DFT results

[r²SCAN] triclinic Ba2PbO3(101) surface (P-1, no. 2): surface energy = 0.3 J/m2
[HSE06] trigonal KLiPbCl6 (P312, no. 149): calculated band gap = 2.9 eV
[TM] orthorhombic VIr2Al8(001) surface (Immm, no. 71), thickness t = 16.6 Å (remark: doubtful: it includes the strain energy of another functional's geometry): surface energy = 2.4 J/m2
[r2SCAN+rVV10] triclinic C13H14OS (P-1, no. 2): volume = 9 Å³/atom
[r²SCAN] tetragonal LaNi2Si2(112) surface (I4/mmm, no. 139), ISPIN = 1: surface energy = 1.4 J/m2
[r2SCAN+rVV10] triclinic C10H10CrO5S (P-1, no. 2): electron effective mass = 29.00 m_e
[r2SCAN+rVV10] film of Ti(0001) on TiNb3O6(10-11) (remark: this method failed a lab check: work of separation): work of separation = 2.76 J/m²
[HSE06] cubic Ni5RhSe8 (F-43m, no. 216): calculated band gap = 0.0 eV
[HSE06] trigonal Cs3SrSn2Br9 (P-3m1, no. 164): calculated least direct gap = 2.58 eV, calculated band gap with spin-orbit coupling = 2.42 eV, calculated least direct gap with spin-orbit coupling = 2.42 eV
[r²SCAN] trigonal Zr3GaCN (P-3m1, no. 164): states at the Fermi level per eV per atom of its element (Zr 4d) = 0.57, states at the Fermi level per eV per atom of its element (Ga 4s) = 0.017, states at the Fermi level per eV per atom of its element (Ga 4p) = 0.19, states at the Fermi level per eV per atom of its element (C 2p) = 0.047, states at the Fermi level per eV per atom of its element (N 2p) = 0.14
[MVS] MnNiS2 (R-3m) (remark: doubtful): density of states within about 0.2 eV of the Fermi level = 0.690 states/eV per atom, mean Fermi velocity = 3.218 10⁵ m/s, spin polarisation near the Fermi level = 47.67 %, largest spin moment on one atom = 3.187 μB
[r²SCAN] tetragonal Ti4WIn3 (P4/mmm, no. 123): volume = 18 Å³/atom
[r²SCAN] monoclinic K3NaMo2O8 (C2/c, no. 15): calculated least direct gap = 4.90 eV
[r2SCAN with HSE06 band edges] CsOH (Pnma), C on O's site, in the growth that favours it most (remark: further charges may be stable): formation energy with Fermi level in mid gap = 3.08 eV
[r2SCAN+rVV10] trigonal InGaSbAs (P3m1, no. 156): volume = 28 Å³/atom
[r2SCAN+rVV10] Na2MgPuTe4 (P2/m): volume = 30 Å³/atom
[r²SCAN] tetragonal Sc3Sn (I4/mmm, no. 139): field gradient Vzz (Sn) = 7.38 ×10²¹ V/m², field gradient's asymmetry (Sn) = 0.00
[r²SCAN] tetragonal La2Pd5Si2 (P4/mmm, no. 123): mean Bader charge (La) = 1.58 e, mean Bader charge (Pd) = -0.67 e, mean Bader charge (Si) = 0.09 e
[HSE06] Kurrol's salt potassium metaphosphate: calculated least direct gap = 7.02 eV, calculated band gap with spin-orbit coupling = 7.02 eV
[r²SCAN] cubic Cu6MgO8 (Fm-3m, no. 225): absorption of a small sphere in water (400 to 700 nm) = 18 μm²/μm³, absorption of a small sphere in water (700 to 1350 nm) = 9.8 μm²/μm³
[r2SCAN+rVV10] film of ScSi(001) on Cu3Au(110), fit 2: work of separation = 2.95 J/m², shortest distance across = 2.29 Å, contact potential = -1.11 eV
[r2SCAN+D4] monoclinic C5H10N2Te2 (C2/c, no. 15), at 2 GPa (remark: doubtful: the cell isn't fully relaxed): volume = 10 Å³/atom
[PBEsol] cubic ZnTiIrGa (F-43m, no. 216): volume = 14 Å³/atom
[r²SCAN] Ir2(SO4)3 (R-3): electron effective mass = 4.40 m_e
[r²SCAN] HoMg2 (P63/mmc) (remark: 4f levels left out): calculated band gap = 0.0 eV
[HSE06+D3(BJ)] rhombohedral AsP (R-3m, no. 166) (remark: doubtful: it relaxed to a cell whose proportions differ from the given one's by over 8%): density of states within about 0.4 eV of the Fermi level = 0.130 states/eV per atom
[r²SCAN] KTeO3 (Fm-3m): volume = 14 Å³/atom
[r2SCAN+U] monoclinic NiPt2O2(AsO4) (C2/c, no. 15): largest spin moment within a sphere = 1.64 μB
[r2SCAN+rVV10] cubic PbLa3I3 (I4_132, no. 214): states at the Fermi level = 0.45 per eV per atom
[HSE06] monoclinic FeNiSb6 (C2/m, no. 12): calculated least direct gap = 0.12 eV, calculated band gap with spin-orbit coupling = 0.00 eV [observed: FeNiSb6 (alloy, Im-3): band gap 0.16 eV (approximate)]
[r2SCAN+rVV10] monoclinic Rb2NpPuS4 (P2/m, no. 10): electron mass (along b) = 3.4 m_e, electron mass (at 6° from a) = 21 m_e
[r2SCAN+U] CuCr2WO8 (Cmmm): volume = 10 Å³/atom